Simulation summary

α-KHF2 (I4/mcm), at 4 GPa by PET-OMAD-S (machine-learned potential) → cell volume per atom 12.0 Å3/atom [experiment: KHF2 (I4/mcm) at ambient pressure: volume 13.68 Å³/atom (diffraction)]